hexagonal ordered Ga0.5Al0.5Se (P-6m2, hexagonal) (-2% biaxial strain in the (0001) plane) was studied in rev-vdW-DF2, where its average volume per atom equals 24.3 Å³/atom.
Within HSE12s, orthorhombic Al3Si3Y2 (Pmmm, orthorhombic) is found to have an average volume per atom of 18.3 Å³/atom.
Within DFT-r2SCAN, monoclinic Al4CoTa2 (Cm, monoclinic) is found to have an average volume per atom of 15.3 Å³/atom.
ZrCl3 (P63/mcm) was studied in PBE+D3, where its average volume per atom equals 26.3 Å³/atom. In experiments on ZrCl3 (C2/m), the volume is 40.84 Å³/atom (diffraction).
Within SevenNet-0 (machine-learned potential), La3Fe2Sb3O14 (R-3m) is found to have an average volume per atom of 13.6 Å³/atom.
Within DFT-PBEsol, hexagonal ordered Ba0.5Sr0.5O (P-6m2, hexagonal) (+2% uniaxial strain along [11-20]) is found to have an average volume per atom of 18.4 Å³/atom.
monoclinic AsCrS2 (C2/m, monoclinic) was studied in SevenNet-l3i5 (machine-learned potential) (remark: doubtful: it relaxed to a cell whose proportions differ from the given one's by over 8%), where its average volume per atom equals 17.0 Å³/atom.
Within DFT-r2SCAN, tetragonal CoS2Zn (I-42d, tetragonal) is found to have an average volume per atom of 18.9 Å³/atom.
Within DFT-r2SCAN, monoclinic CeO6Te2 (P21/c, monoclinic) is found to have an average volume per atom of 15.6 Å³/atom. In experiments on it, the volume is 15.12 Å³/atom (diffraction).
Within DFT-r2SCAN, trigonal GeLi2O4Sr (P3121, trigonal) is found to have an average volume per atom of 11.9 Å³/atom.
Cr3Sn2Se6 (C2/m) was studied in DFT-r2SCAN, where its average volume per atom equals 23.2 Å³/atom.
Within HSEsol, rhombohedral AsInO3 (R3m, rhombohedral) is found to have an average volume per atom of 15.1 Å³/atom.